DFT results

| crystal | symmetry | case | method | remark | formation energy [eV/atom] | lab value |
|---|---|---|---|---|---|---|
| monazite samarium(III) phosphate | - | - | DFT-LDA | - | -3.36 | formation enthalpy = -1966 kJ/mol (monazite, powder, 298.15 K, high temperature drop solution calorimetry) |
| hexagonal NaCuSe | P-6m2 | - | DFT (r2SCAN) | - | -0.73 | - |
| Y2CrN3 | Immm | - | DFT (r2SCAN) | - | -1.46 | - |
| rhombohedral LiYSeTe | R3m | - | DFT (PBEsol) | - | -1.50 | - |
| Ti4Sn2N | Pbam | - | DFT (r2SCAN) | - | -0.81 | - |
| hexagonal Pd2Bi | P6_3/mmc | - | r²SCAN+rVV10 | - | -0.22 | - |
| Ag2LaSi2 | P4/mmm | - | DFT (PBEsol) | - | -0.48 | - |
| hexagonal Mg2PtAl | P6_3/mmc | - | hybrid DFT (HSE06) | - | -0.80 | - |
| SnSe1−xTex (x = 0.25) | Pnma | randomly substituted solid solution | r²SCAN+rVV10 | - | -0.42 | - |
| Sr3BiAs | P21/c | - | r²SCAN+rVV10 | - | -1.20 | - |
| rhombohedral CdHg4Zn3Se8 | R3m | - | hybrid DFT (HSE06) | - | -0.56 | - |
| tetragonal NbVPt3Zn | I4/mmm | - | r²SCAN-L | - | -0.58 | - |
| MgTi3Se6 | C2/m | - | r²SCAN+rVV10 | - | -1.35 | - |
| tetragonal Zr6Ti4CuAg | I4/mmm | - | DFT (PBEsol) | - | -0.01 | - |
| hexagonal ReSTe | P6_3mc | - | r²SCAN+D3(BJ) | - | -0.08 | - |
| orthorhombic KNa2NpO5 | Immm | - | DFT (r2SCAN) | - | -2.38 | - |
| orthorhombic Pb2HgSeTe2 | Imm2 | - | DFT (r2SCAN) | - | -0.36 | - |
| YbP5O14 | C2/c | - | DFT (r2SCAN) | - | -2.47 | - |
| La5SnSi2 | I4/mcm | - | DFT (r2SCAN) | - | -0.74 | - |
| monoclinic Co2Ni5Pt5 | C2/m | - | DFT (r2SCAN) | - | -0.11 | - |
| triclinic CaMnO(SeO3) | P-1 | - | r²SCAN+U | - | -2.01 | - |
| monoclinic Sc3InGa2Al4Sb10 | C2 | - | DFT (PBEsol) | - | -0.16 | - |
| monoclinic Li3Pb2NpS6 | C2/m | - | DFT (r2SCAN) | - | -1.22 | - |
| Pb3MoO6 | R-3 | - | hybrid DFT (HSE06) | - | -1.36 | - |
| tetragonal strontium copper tungstate (Sr2CuWO6) | I4/mmm | - | r²SCAN+U | - | -2.49 | - |
| monoclinic Zr3InC | C2/m | - | SG4 | doubtful: it includes the strain energy of another functional's geometry | -0.57 | - |
| monoclinic Sr2ZnPN | P2_1/m | - | DFT (r2SCAN) | - | -0.98 | - |
| orthorhombic TaNbGe2Si2 | Amm2 | - | DFT-LDA | - | -0.39 | - |
| monoclinic VW3P8 | Cm | - | DFT (r2SCAN) | - | -0.46 | - |
| tetragonal TaTiRu3Co3 | P-4m2 | - | rVV10 | doubtful: it includes the strain energy of another functional's geometry | -0.20 | - |
| hexagonal ScCo5 | P6/mmm | - | DFT (r2SCAN) | - | -0.09 | - |
| trigonal CaAlIO6 | P-31c | - | DFT (r2SCAN) | - | -1.96 | - |